Researchers measured PrNi2 (Fd-3m, 24 atoms per cell, diffraction) and found that its unit cell volume is 374.2 Å³.